Calculated properties

With DFT (r2SCAN), we obtain for La2ScNi2 (space group R-3) a density of 6.31 g/cm³, a cohesive energy of 4.50 eV/atom and a states at Fermi level of 0.905 per eV per atom.
Calculations on GaAl2N3 (space group I4/mmm) ((100) biaxial strain, ε_∥ = -2.25%, ε_⊥ = 0) with DFT (PBEsol) yield a mean electron mass of 0.47 electron masses.
With r2SCAN+rVV10, we obtain for BaHgPb (space group P6_3/mmc) a net moment of 0.00 μB per atom.
Calculations on TiRuAgAl (space group I-4m2) with DFT (PBEsol) yield a lowest optical phonon at the zone centre (negative if imaginary) of 117.7 cm⁻¹.
With PET-OMat-S (machine-learned potential), we obtain for In3Al2GaN6 (space group C2/m) a shear modulus (Hill average) of 101.4 GPa, a Young's modulus (Hill average) of 257.9 GPa, a highest zone-centre vibration of the computed cell of 561.6 cm⁻¹ and an energy of mixing from InAlN2 and InGaN2 in the R-3m structure of 3.834 meV/atom.
With r2SCAN+D4, we obtain for PBrCl8 (space group Cm) a density of 2.31 g/cm³ and an energy above competing phases of 41 meV/atom.
Calculations on Na4H3Cl (space group Pm-3m) with AM05 (remark: doubtful: it includes the strain energy of another functional's geometry) yield an energy of mixing from NaCl and NaH in the Fm-3m structure of 63.81 meV/atom.
Calculations on Cs2FeGeTe4 (space group C2) with DFT (r2SCAN) yield an energy of formation of -0.64 eV per atom.
With r2SCAN+rVV10, we obtain for BiPoCl (space group P3m1) a volume of 33.6 Å³ per atom.
With DFT (LDA), we obtain for ZnC2 (space group P-6m2) a net moment of 0.00 μB per atom.
With Tersoff (force field), we obtain for zinc-blende GaAs (space group F-43m) (-1% biaxial strain in the (001) plane) a volume of 22.3 Å³ per atom. Experimentally, unstrained GaAs (F-43m) has a volume of 22.59 Å³/atom (diffraction).
Calculations on KPt2B2 (space group I4/mmm) with DFT (r2SCAN) yield a volume of 18.7 Å³ per atom.
With DFT (r2SCAN), we obtain for NaCuTe (space group P4/nmm) a calculated least direct gap of 1.23 eV.
With DFT (PBEsol), we obtain for CuAu-ordered GaAlN2 (space group P-4m2) ((001) plane strained biaxially by +1.6%) a volume of 11.1 Å³ per atom.
Calculations on BiCuOTe (space group P4/nmm) with hybrid DFT (HSE06) yield a calculated band gap of 0.44 eV. In experiments on BiCuOTe (P4/nmm), the band gap is 0.4 eV (approximate value).
Calculations on delta-WN with optB88-vdW yield a density of states within about 0.2 eV of the Fermi level of 0.518 states/eV per atom and a mean Fermi velocity of 7.023 10⁵ m/s.
Calculations on Mo2N (space group Pnnm) with DFT (PBE) yield a density of 9.31 g/cm³, an energy above competing phases of 8 meV/atom, a cohesive energy of 6.23 eV/atom and a states at Fermi level of 0.63 per eV per atom. Experiment gives Mo2N (fcc, Fm-3m) a density of 9.46 g/cm³.
Calculations on Na4LiAlS4 (space group I222) with a calculation of effective masses (r2SCAN on HSE06's structure, without spin-orbit coupling) yield a mean hole mass of 2.91 mₑ, a density-of-states mass of the electrons of 0.32 mₑ, an electron mass in the lightest direction of 0.31 mₑ, an electron mass in the heaviest direction of 0.37 mₑ, an electrons' distance to the next band at their edge of 0.95 eV and a density-of-states mass of the holes of 7.78 mₑ.
Calculations on Cu2MgZrO4 (space group P2/m) with the Bethe-Salpeter equation (on r2SCAN's bands) yield a binding energy of the lowest singlet exciton by the Bethe-Salpeter equation of 0.268 eV and a height of the first bright exciton above the lowest singlet of 0.000 meV.
With DFT (PBE), we obtain for Zr3Al (space group Pm-3n) a density of 5.86 g/cm³, an energy above competing phases of 54 meV/atom, a cohesive energy of 5.75 eV/atom and a states at Fermi level of 1.31 per eV per atom. Measurements on Zr3Al (Pm-3m) find a density of 5.971 g/cm³ (X-ray density).
Calculations on L12 ScGa3 (space group Pm-3m) (-0.75% biaxial strain in the (111) plane) with DFT (r2SCAN) yield a lowest optical phonon at the zone centre (negative if imaginary) of 126.8 cm⁻¹.
With HSE03, we obtain for the (11-20) surface of InGaSb2 (space group P3m1) (9.1 Å film) a surface ionization energy of 5.04 eV.
Calculations on Ru3Mo (space group P4/mmm) (in the W3Mo lattice) with DFT (PBE) (remark: doubtful) yield a mean Fermi velocity of 2.703 10⁵ m/s.
Calculations on rhombohedral Sb ((10-10) plane strained biaxially by +2%) with DFT (PBEsol) (remark: doubtful) yield a density of states within about 0.2 eV of the Fermi level of 0.089 states/eV per atom, a Drude plasma energy (mean over directions) of 2.616 eV and a resistivity times mean free path, ρλ (mean over directions) of 65.37 10⁻¹⁶ Ω m².